Computed values

When chalcopyrite CuGaSe2 in I-42d is calculated with r2SCAN, the coefficient of linear expansion at 300 K averaged over the three principal axes is 8.975 ppm/K, the macroscopic Grüneisen parameter at 300 K is 1.050, the C$_{p}$ at 300 K is 95.28 J/(mol K) and the standard entropy at 298.15 K is 144.40 J/(mol K). Measurements on it find a linear thermal expansion coefficient of 5.2 10⁻⁶/K (along c, 295 K).

We ran PBEsol on InGaTe$_{5}$ in I-4 and found that its coefficient of linear expansion at 300 K averaged over the three principal axes is 12.29 ppm/K, its CTE perpendicular to c at 300 K is 11.29 ppm/K, its CTE ∥ c at 300 K is 14.30 ppm/K, its macroscopic Grüneisen parameter at 300 K is 0.602, its C$_{p}$ at 300 K is 171.29 J/(mol K) and its standard entropy at 298.15 K is 324.59 J/(mol K).